DFT results

Calculations on ZnCaSi2O6 clinopyroxene with DFT-r2SCAN yield a rms displacement at 298 K (Si, a) of 0.062 Å, a rms displacement at 298 K (Si, b) of 0.067 Å, a rms displacement at 298 K (Si, c) of 0.061 Å, a rms displacement at 298 K (O, a) of 0.081 Å, a rms displacement at 298 K (O, b) of 0.085 Å and a rms displacement at 298 K (O, c) of 0.079 Å. Experiment gives Nb3Te4 (P63/m) a volume of 25.69 Å³/atom (diffraction). With r2SCAN+rVV10, we obtain for Nb3Te4 [P6_3/m] a volume of 26.0 Å³ per atom.